Computed values

| formula | symmetry | system | method | remark | result | measured |
|---|---|---|---|---|---|---|
| beta-Ga2O3 | C2/m | In on Ga's site next to a vacancy of O | r2SCAN | - | binding energy (positive if they attract) (In_Ga(0) + v_O(+2) → In_Ga–v_O(+2)) -0.03 eV; binding energy (positive if they attract) (In_Ga(0) + v_O(0) → In_Ga–v_O(0)) 0.26 eV | - |
| Cu$_{2}$MgGeSe$_{4}$ | I$\bar{4}$2m | (110) slab, outermost layer MgGeSe$_{2}$, subsurface Se, from the bulk band edges | HSE06 | - | surface ionization energy 5.7 eV | - |
| ordered LiBeAs$_{0.5}$P$_{0.5}$ | P4/nmm | - | r2SCAN | - | shear modulus 41 GPa; Young's modulus 101 GPa | - |
| BaCaN4 | C2 | - | r2SCAN | - | bulk modulus 56 GPa | - |
| Zr$_{2}$MoTc$_{3}$ | P6$_{3}$/mmc | - | r2SCAN | - | energy of formation -0.3 eV per atom | - |
| Ta$_{2}$Ru$_{2}$VN$_{5}$ | P$\bar{6}$m2 | - | SCAN | doubtful: it includes the strain energy of another functional's geometry | energy of formation -0.4 eV per atom | - |
| K2NdAcTe4 | P2/m | - | r2SCAN+rVV10 | - | nearest neighbours (Nd–Te) 3.20 Å; nearest neighbours (Ac–Te) 3.31 Å; nearest neighbours (K–Te) 3.48 Å | - |
| Co$_{3}$Ta$_{2}$Se$_{8}$ | Pbam | - | r2SCAN | - | energy of formation -0.6 eV per atom | - |
| AgIn$_{2}$AsS$_{2}$ | I$\bar{4}$m2 | (001) slab, outermost layer a half-occupied layer of Ag, subsurface S | r2SCAN+rVV10 | - | tensile surface stress averaged over directions 0.1 N/m | - |
| ZnBeSe$_{2}$ | Pmn2$_{1}$ | - | r2SCAN | - | quadrupole coupling size (Be) 0.065 MHz; highest NQR line (Be) 0.033 MHz | - |
| terbium scandate (TbScO$_{3}$) | Pnma | - | r2SCAN shifted to the HSE06 gap | - | refractive index at 589 nm (along a) 2.05; refractive index at 589 nm (along b) 2.00; refractive index at 589 nm (along c) 2.05 | TbScO3 (Pnma): refractive index 2.11 (film, ellipsometry at 400 nm) |
| RaH2 | P63/mmc | - | r2SCAN shifted to the HSE06 gap + SOC | - | refractive index at long wavelengths 2.06; electronic permittivity 4.24; refractive index at 589 nm 2.15; birefringence at long wavelengths 0.037; birefringence at 589 nm 0.041; Abbe number 16 | - |
| Cu$_{3}$Ga$_{2}$ | C2/m | - | r2SCAN | - | width of hyperbolic range 0.00 eV; mean interband ε2 from 800 to 2500 nm 33 | - |
| diindium pentatelluride (In$_{2}$Te$_{5}$) | C2/m | - | r2SCAN+rVV10 | - | mean Bader basin volume (In) 23.0 Å³; mean Bader basin volume (Te) 39.3 Å³ | - |
| TaMn3 | P3m1 | - | r2SCAN | - | largest spin moment within a sphere 3.74 μB | - |
| chalcopyrite MgSiAs2 | I-42d | Si on Mg's site, in the growth that favours it most | r2SCAN with HSE06 band edges | - | formation energy with Fermi level at valence band top (charge +2) -0.23 eV; formation energy with Fermi level at valence band top (charge +1) 0.72 eV; formation energy with Fermi level at valence band top (charge 0) 1.96 eV; formation energy with Fermi level at valence band top (charge -1) 4.10 eV; formation energy with Fermi level at valence band top (charge -2) 6.26 eV | - |
| LiFeSiO$_{4}$ | Pc | - | r2SCAN+U | - | Neel temperature 16 K; mean field temperature 27 K; Curie Weiss temperature -25 K; magnon bandwidth 2.8 meV; fastest magnon speed 2.1 km/s; slowest magnon speed 0.36 km/s | - |
| monoclinic germanium phosphide | - | n-type carriers | HSE06 + SOC | - | Seebeck coefficient at 600 K (doping 1e+18 per cm³) -634 μV/K; Seebeck coefficient at 600 K (doping 1e+19 per cm³) -438 μV/K; Seebeck coefficient at 600 K (doping 1e+20 per cm³) -254 μV/K; Seebeck coefficient at 600 K (doping 1e+21 per cm³) -112 μV/K | - |
| Fe$_{2}$Ni$_{2}$Ga | R$\bar{3}$m | - | PBEsol | without LO-TO splitting | top optical phonon 265 cm⁻¹ | - |
| CaYCuSe$_{3}$ | Cmcm | - | r2SCAN + SOC | - | undoped conductivity over relaxation time (600 K) 2.2e-05 ×10¹⁸ per Ω m s; undoped conductivity over relaxation time (900 K) 0.0026 ×10¹⁸ per Ω m s | - |
| Sc$_{2}$Hf$_{3}$NbN$_{6}$ | C2/m | - | r2SCAN | - | permittivity at 633 nm (ε1) -14; permittivity at 633 nm (ε2) 6.2 | - |
| CaAg$_{7}$Al$_{5}$ | Imm2 | - | r2SCAN+rVV10 | - | net moment 0.0 μB per atom | - |
| β-LiAl | Fd-3m | - | PBE | - | energy of formation -0.2 eV per atom | formation enthalpy -48.1 kJ/mol (298 K) |
| Na$_{3}$Tl$_{3}$CoF$_{8}$ | R$\bar{3}$m | - | r2SCAN+U shifted to the HSE06 gap | - | refractive index at 589 nm (across c) 1.95; refractive index at 589 nm (along c) 1.75 | - |
| CuMnAm2O6 | P21/c | - | HSE06 | - | computed band gap 0.9 eV | - |
| NaTa14Nb4S4 | P4/mmm | - | r2SCAN | - | net moment 0.0 μB per atom | - |
| FrSbO$_{3}$ | R$\bar{3}$ | - | r2SCAN+rVV10 | - | distance to the next valence band 0.00 eV | - |
| Cr(110)–VC(110) interface | - | - | r2SCAN+rVV10 | - | spacing 1.47 Å | - |
| ScAuSi | P$\bar{6}$2m | - | r2SCAN | - | plasma frequency 1.48 eV; rms Fermi velocity 2.49 ×10⁵ m/s; resistivity times mean free path 60.7 ×10⁻¹⁶ Ω m²; lowest plasma frequency 1.09 eV; highest plasma frequency 2.04 eV; resistivity times mean free path along best axis 34.6 ×10⁻¹⁶ Ω m² | - |
| BaTe(100) with a ferroelectric orthorhombic HfO$_{2}$(100) overlayer | - | - | r2SCAN+rVV10 with HSE06 band edges | - | valence offset (film less substrate) -3.18 eV; conduction offset (film less substrate) 0.82 eV | - |
| Nb$_{5}$AlAs$_{2}$ | I4/mcm | - | r2SCAN | - | field gradient Vzz (Al) 0.69 ×10²¹ V/m²; field gradient's asymmetry (Al) 0.00; quadrupole coupling size (Al) 2.45 MHz; highest NQR line (Al) 0.734 MHz; field gradient Vzz (As) 11.0 ×10²¹ V/m²; field gradient's asymmetry (As) 0.46 | - |
| Sr$_{5}$Rh$_{14}$B$_{10}$ | Fmmm | - | r2SCAN | - | states at the Fermi level per eV per atom of its element (Sr 4d) 0.089; states at the Fermi level per eV per atom of its element (Rh 4d) 0.20; states at the Fermi level per eV per atom of its element (B 2p) 0.13 | - |